DFT results

r2SCAN+rVV10 predicts that NaEuS2 (R-3m) (remark: the magnetic order is undecided) has a magnetic moment of 1.50 μB per atom.

PET-OMAD-S (machine-learned potential) predicts that antifluorite Li2O ((001) biaxial strain, ε∥ = -3%, ε⊥ = 0) has an energy relative to the unstrained cell of 10.71 meV/atom and a mean in-plane stress, positive in tension of -7.673 GPa.

r2SCAN meta-GGA gives Nb6C5 (P3_112, #151) a volume of 12.2 Å³ per atom. In experiments on Nb6C5 (C2/m), the volume is 12.00 Å³/atom (diffraction).

r2SCAN meta-GGA gives LiEu2N (R-3m, #166) a largest atomic moment of 6.63 μB, a magnetisation of 1.68 T, a size of the spin polarisation at Fermi level of 76 % and a lead of parallel spins over the best other order of 16 meV per magnetic atom.

PBE+U linear response, Monte Carlo gives VO2 (Pca2_1, #29) (transition: Curie) a Curie temperature by linear response of 230 K.

r2SCAN meta-GGA gives EuF2 (P6_3mc, #186) a formation energy of -4.00 eV per atom. Experimentally, EuF2 (Fm-3m) has a formation enthalpy of -1188 kJ/mol.

r2SCAN+rVV10 predicts that HgAs2O6 (P-31m, #162) has a bulk modulus of 153 GPa.

r2SCAN linear response, Monte Carlo predicts that RbRuBr6 (R-3m, #166) (transition: Néel) has a Néel temperature by linear response of 70 K.

r2SCAN, Reuss's bound at 300 K predicts that Ca3N2 (R-3c, #167) has a Reuss bulk modulus at 300 K by r2SCAN of 74 GPa.

r2SCAN meta-GGA predicts that Co3TeO6 (R3, #146) (remark: the magnetic order is undecided) has a magnetic moment of 0.30 μB per atom.

r2SCAN meta-GGA predicts that LaMnO3 (Imma) has a density of 6.71 g/cm³, a cohesive energy of 6.14 eV/atom and a states at Fermi level of 0.11 per eV per atom. Experimentally, LaMnO3 (Pnma) has a density of 6.84 g/cm³. Experimentally, LaMnO3 (perovskite, Pnma) has a cohesive energy of 6.084 eV per atom.

r2SCAN+D4 gives CuBr (Pm-3m, #221) a formation energy of 0.19 eV per atom. Experimentally, CuBr (F-43m) has a formation enthalpy of -105.6 kJ/mol (powder, 298.15 K, HBr solution calorimetry).